Measured properties

According to lab measurements, Ga2O3 (R-3c, film, alpha (corundum, rhombohedral), along c, 300 K) has an electronic permittivity of 3.76.